At the MACE-MPA-0 (machine-learned potential) level, orthorhombic Zn2PbO3 in Immm, no. 71 (under 2.5 GPa pressure) shows an average volume per atom of 13 A^3/atom.
At the BEEF-vdW level, AlB2-type chromium diboride in P6/mmm, no. 191 ((0001) plane strained biaxially by +3%) (remark: doubtful) shows an average volume per atom of 8 A^3/atom. Experimentally, unstrained CrB2 (P6/mmm) has a volume of 7.82 Å³/atom (diffraction).
At the r²SCAN level, cubic Co3Ge in Pm-3m, no. 221 shows an average volume per atom of 12 A^3/atom.
At the r2SCAN+rVV10 level, monoclinic CaGeSe2 in P21/m, no. 11 shows an average volume per atom of 25 A^3/atom.
At the SCAN level, CuSiO3·H2O in R-3 shows an average volume per atom of 10 A^3/atom. Measurements on it find a volume of 9.92 Å³/atom (diffraction).
At the LDA level, cubic IrRbCs2O6 in Fm-3m, no. 225 shows an average volume per atom of 18 A^3/atom.
According to r²SCAN, rhombohedral Mo8TaZr3 in R3m, no. 160 has an average volume per atom of 18 A^3/atom.
At the r²SCAN level, Ca2Pd2Pt in Immm shows an average volume per atom of 21 A^3/atom.